Computed values

crystal  symmetry  system  lab value  functional  magnetic moment per atom [μ_B/atom]
Ti4Mn5Al  P4/mmm  -  -  r2SCAN  0.67
MgCu2-type Fe2Y  -  -  saturation moment per atom = 0.9667 μB (4.2 K, saturation magnetization)  rVV10  0.96
LuNaO8Si2Sr2  P21/c, No. 14  -  -  r2SCAN  0.00
FeGeMn2  F-43m, No. 216  -  -  r2SCAN  0.00
Co2In5Sc2Zr2  P2/m, No. 10  -  -  r2SCAN  0.00
AmCl6KRb2  R-3m, No. 166  -  -  r2SCAN+rVV10  0.60
LiMg2Al3Te7  C2  -  -  r2SCAN  0.00
GeO5SrZr  C2/c, No. 15  -  -  r2SCAN  0.00
Hg5Na  Immm, No. 71  -  -  r2SCAN  0.00
MnPt  P4/mmm, No. 123  +1.6% [001] uniaxial strain  -  PBEsol  0.00
NiSc2Y  Cmcm, No. 63  -  -  r2SCAN  0.28
Ag2SiTe3  Imm2, No. 44  -  -  r2SCAN+rVV10  0.00
Ce2YbPdPt2Sn3  Amm2  -  -  r2SCAN  0.00
CuO8SrW2  P-1, No. 2  -  -  r2SCAN+U  0.00
Al4FeNaO8  P2/m, No. 10  -  -  r2SCAN+U  0.00
Cu3GaKNi3O28P8  P1, No. 1  -  -  r2SCAN+U  0.02
Mn2O9PaPb3  P-3m1, No. 164  -  -  r2SCAN+U  0.47
AuNi2Pd9  P4/mmm, No. 123  -  -  PBEsol  0.28
alpha-manganese selenide  -  -  -  r2SCAN  0.00
BaLiP  P63/mmc, No. 194  -  -  r2SCAN  0.00
Ac3O4  I-43d, No. 220  -  -  r2SCAN+rVV10  0.12
Eu3B2S6  C2/c  -  -  r2SCAN  1.91
Al4Ni15Zn  P4/mmm, No. 123  -  -  r2SCAN  0.25
Cr2Ga3Si  P4mm, No. 99  -  -  r2SCAN  0.00